optB88-vdW run on SnSi3Ge4 (#156) finished: mean atomic volume = 24.1 Å^3/atom
r2SCAN with HSE06 band edges run on lutetium disilicate (#12), fluorine replacing oxygen, on the 2c site with fractional coordinates (0, 0, 0.5) finished: (+/−) defect level above the top of the valence band = 4.94 eV, (+/−) defect level below the bottom of the conduction band = 1.60 eV
r2SCAN+U run on Cu2TiTa3O11 (#9) finished: K0 = 182 GPa
r2SCAN meta-GGA run on MgTiIr2 (#123) finished: nearest-neighbour Ti–Ir distance = 2.64 Å, nearest-neighbour Mg–Ir distance = 2.72 Å
r2SCAN+rVV10 with HSE06 band edges run on AgMg2InTe4 (#121), zinc replacing indium finished: (0/−) defect level above the top of the valence band = 0.15 eV, (0/−) defect level below the bottom of the conduction band = 1.91 eV
GGA-PBEsol run on TaZrCGe (#187) finished: near-Fermi-level density of states (DOS, window half-width ≈ 0.2 eV) = 0.530 states/eV per atom, Hill-averaged shear modulus GH = 62.75 GPa, Young's modulus (Voigt–Reuss–Hill average) = 169.6 GPa, C11 = 227.5 GPa, C12 = 175.8 GPa, C13 = 157.4 GPa
HSE06@PBE run on ferroelectric orthorhombic zirconium(IV) oxide finished: calculated Eg^dir = 6.049 eV [lab value: ZrO2 (monoclinic, P21/c): smallest direct gap 5.3 eV (electron energy loss spectroscopy)]
r2SCAN meta-GGA run on BaSm2PdO5 (#127), for T = 300 K finished: a-axis lattice thermal conductivity = 3.0 W/m-K, lattice thermal conductivity along the b axis = 3.0 W/m-K, κL,c = 3.6 W/m-K
HSE06 hybrid DFT run on orthorhombic CaHfO3 (Pnma), (100) surface, ending in 2 O over CaO, from the bulk band edges finished: valence band maximum below the vacuum level = 7.49 eV
r2SCAN0 run on CaMg2Bi2 (#164) finished: cell parameter a = 4.731 Å, unit cell dimension c = 7.694 Å [lab value: a = 4.724 Å (trigonal CaAl2Si2-type, 300 K, powder XRD)]
r2SCAN meta-GGA run on bixbyite lutetium sesquioxide, neutral missing oxygen atom finished: ΔM_tot per vacancy = 0.00 μ_B
BEEF-vdW run on Ta8Ru3Zn (#123) finished: near-Fermi-level density of states (DOS, window half-width ≈ 0.4 eV) = 0.779 states/eV per atom
r2SCAN meta-GGA run on Cu2InBSe4 (#82) finished: constant-volume specific heat capacity at 298 K = 0.319 J g⁻¹ K⁻¹
r2SCAN meta-GGA run on Mg5Cu4 (#12) finished: bare intraband plasma frequency ħω_p = 7.08 eV, minimum Drude plasma frequency over polarization directions = 6.73 eV, energy of the lowest-lying plasmon = 12.34 eV, Q_LSP (−ε′/ε″) at 633 nm = 0.67, percentage of solar radiation absorbed by an opaque slab = 23 %, luminous transmittance of a 10 nm thick film = 19 %
r2SCAN+DMFT at 600 K with a fixed double counting run on NbV3Cr4Al4 (P4mm) finished: magnetic-ion character at the poorer band edge in DMFT, set to 0 if gapless or if a wide band determines the gap = 0.00 %
r2SCAN meta-GGA run on ZrIr5P (P4/mmm) finished: CIELAB lightness L* = 74, CIE a* = 3, color parameter b* = -7, C* (CIELAB color) = 7
r2SCAN meta-GGA run on (100)-oriented Rb2TiMo3O12 surface (#5) finished: valence band maximum below the vacuum level = 7.02 eV
PET-OMAD-S (machine-learned potential) run on ZnScAlSe3Te (#1) finished: mean atomic volume = 26.7 Å^3/atom
r2SCAN meta-GGA run on KBiTe2O8 (C2/c) finished: ΔE_hull = 0.0 meV per atom, atomisation energy per atom = 3.83 eV/atom, D_calc = 6.24 g/cm³, formation energy per atom including spin-orbit coupling = -1.240 eV/atom
r2SCAN+rVV10 run on tungsten(IV) telluride (#160) finished: effective hole mass parallel to the ab plane = 0.92 mₑ, hole effective mass along c = 1.6 mₑ
r2SCAN meta-GGA run on NaGdFeH6 (#216) finished: site-resolved magnetic moment (Gd) = 6.92 μ_B, site-resolved magnetic moment (Fe) = -0.06 μ_B
r2SCAN+rVV10 run on Y2SeBr2 (R-3m) finished: principal EFG component Vzz at the Y site = 0.05 ×10²¹ V/m², quadrupole asymmetry parameter for yttrium = 0.00, principal EFG component Vzz at the Se site = 0.58 ×10²¹ V/m², quadrupole asymmetry parameter for selenium = 0.00, principal EFG component Vzz at the Br site = -0.72 ×10²¹ V/m², quadrupole asymmetry parameter for bromine = 0.00
r2SCAN meta-GGA run on ScIn2N3 (Pnma) finished: ΔHf = -0.53 eV/atom
r2SCAN meta-GGA run on YCrC2 (#194) finished: ΔHf = -0.28 eV/atom
r2SCAN meta-GGA run on filled skutterudite ThFe4P12 finished: ΔE_hull = 0.0 meV per atom, atomisation energy per atom = 4.44 eV/atom, D_calc = 5.83 g/cm³, formation energy per atom including spin-orbit coupling = -0.603 eV/atom
r2SCAN meta-GGA run on BaRhIrO6 (#149) (remark: may be too low, without LO-TO splitting) finished: maximum phonon frequency = 694 cm-1
r2SCAN meta-GGA run on Cu2Si (P-62m) finished: mean atomic volume = 12.0 Å^3/atom
r2SCAN+U run on ZnCrO(AsO4) (#62) finished: average Bader charge of Zn = 1.37 e, average Bader charge of Cr = 1.91 e, average Bader charge of As = 2.86 e, average Bader charge of O = -1.23 e
r2SCAN+SOC run on C2H6N2O (#19) finished: valence-band spin-splitting energy = 3 meV, spin splitting ΔCB = 0.00 meV
r2SCAN+rVV10 run on RaPb3Se4 (#65) finished: ΔE_hull = 35 meV per atom, atomisation energy per atom = 3.75 eV/atom, D_calc = 7.67 g/cm³, formation energy per atom including spin-orbit coupling = -0.946 eV/atom
r2SCAN meta-GGA run on Au4ZnSn (#10) finished: elastic modulus c44 = 15.9 GPa, elastic modulus c55 = 14.6 GPa, elastic modulus c66 = 24.3 GPa, elastic modulus c15 = 7.7 GPa, elastic modulus c25 = 6.7 GPa, elastic modulus c35 = -3.6 GPa
HSE06 hybrid DFT run on ScPtPdIn (F-43m), -1.2% biaxial strain in the (111) plane finished: minimum optical phonon frequency ω_min at the Γ point (imaginary modes negative) = 76.43 cm-1